Tables give the electron affinity of cerium (Ce) as 0.60 eV. The measured electron affinity of palladium (Pd) is 0.56 eV. The element fluorine (F) has an electron affinity of 3.40 eV. Tables give the electron affinity of neodymium (Nd) as 0.097 eV. The electron affinity of antimony (Sb) is 1.05 eV. Nitrogen (N) has no positive electron affinity: its atomic anion is unbound. The electron affinity of tantalum (Ta) is 0.33 eV. What is the electron affinity of iodine (I)? It is 3.06 eV. The electron affinity of xenon (Xe) is not positive, as its atom forms no stable anion. In the gas phase, boron (B) has an electron affinity of 0.28 eV as a free atom.